First-principles data

[DFT-PBEsol] ZrNb₂W (space group P4/mmm) (remark: without LO-TO splitting): highest optical phonon frequency at Γ = 220 1/cm
[r2SCAN+rVV10] olivine-type Ca₂SiSe₄ (remark: without LO-TO splitting): highest optical phonon frequency at Γ = 445 1/cm
[DFT-PBEsol] Si₃C (space group P-3m1), +3% axial strain along [11-20] at fixed cross-section (remark: without LO-TO splitting): highest optical phonon frequency at Γ = 723 1/cm
[r2SCAN+D3(BJ)] C₄H₈N₂Se₄ (space group C2/m) (remark: without LO-TO splitting): highest optical phonon frequency at Γ = 3222 1/cm
[DFT-PBEsol] γ-Ba₄Ta₂O₉ (space group P6₃/m) (remark: without LO-TO splitting): highest optical phonon frequency at Γ = 789 1/cm
[r2SCAN+rVV10] CaAu2GeS4 (space group I222) (remark: without LO-TO splitting): highest optical phonon frequency at Γ = 381 1/cm
[r2SCAN+rVV10] GeBr2F10 (space group P21/c) (remark: without LO-TO splitting): highest optical phonon frequency at Γ = 720 1/cm
[DFT-PBEsol] Ag₄SiGeTe₆ (space group Cm) (remark: without LO-TO splitting): highest optical phonon frequency at Γ = 345 1/cm
[PET-MAD-S 1.6 (machine-learned potential)] Y₄Cu₄Se₃STe₄ (space group Pm) (remark: without LO-TO splitting): highest optical phonon frequency at Γ = 269 1/cm
[r2SCAN+rVV10] C₈H₁₀Mn₃N₈O₁₀ (space group P2₁/c) (remark: without LO-TO splitting): highest optical phonon frequency at Γ = 3527 1/cm
[DFT-PBEsol] Ba₂Ag₂Al (space group Immm), at the lattice parameters of Sr₂Ag₂Al (remark: without LO-TO splitting): highest optical phonon frequency at Γ = 251 1/cm
[DFT-HSE06] PtRh₂Cu (space group Cmmm) (remark: without LO-TO splitting): highest optical phonon frequency at Γ = 239 1/cm
[PET-MAD-S 1.6 (machine-learned potential)] CsCaTlF₄ (space group I4mm) (remark: without LO-TO splitting): highest optical phonon frequency at Γ = 418 1/cm
[DFT-PBEsol] InGa₅N₆ (space group P3m1) (remark: without LO-TO splitting): highest optical phonon frequency at Γ = 717 1/cm
[r2SCAN+U] CuCoO₃ (space group R-3) (remark: without LO-TO splitting): highest optical phonon frequency at Γ = 630 1/cm
[r2SCAN+rVV10] niobium oxytriiodide (NbOI₃) (space group C2) (remark: without LO-TO splitting): highest optical phonon frequency at Γ = 576 1/cm
[PET-OMAD-S (machine-learned potential)] InAl₂GaAs₂Sb₂ (space group Pm), +1.5% (010) biaxial strain, out-of-plane dimension fixed (remark: without LO-TO splitting): highest optical phonon frequency at Γ = 328 1/cm
[PET-OMAD-S+D3(BJ) (machine-learned potential)] Pb₂CdI₆ (space group P-31m) (remark: without LO-TO splitting): highest optical phonon frequency at Γ = 123 1/cm
[DFT-HSE06] SrPbCdO₂Br₂ (space group Cm), at the lattice parameters of BaPbCdO₂Br₂ (remark: without LO-TO splitting): highest optical phonon frequency at Γ = 495 1/cm
[DFT-r2SCAN] Ta₂VC (space group P6₃/mmc), at the lattice parameters of Ta₂AlC (remark: doubtful; without LO-TO splitting): highest optical phonon frequency at Γ = 646 1/cm
[rVV10] Al₂N (space group R-3m) (remark: without LO-TO splitting): highest optical phonon frequency at Γ = 569 1/cm
[DFT (LDA)] tantalum disulfide (TaS₂) (space group R-3m), uniaxial strain ∥ [1-100]: -2.4% (remark: without LO-TO splitting): highest optical phonon frequency at Γ = 386 1/cm; vs observed: unstrained TaS2 (2H, P63/mmc): highest zone-centre phonon 404 cm⁻¹ (single crystal, 300 K, Raman spectroscopy)
[r2SCAN+U] Ba3Mn2V4O14F2 (space group C2/m) (remark: without LO-TO splitting): highest optical phonon frequency at Γ = 918 1/cm
[MACE-MPA-0 (machine-learned potential)] SnGe₄Si (space group Imm2) (remark: without LO-TO splitting): highest optical phonon frequency at Γ = 329 1/cm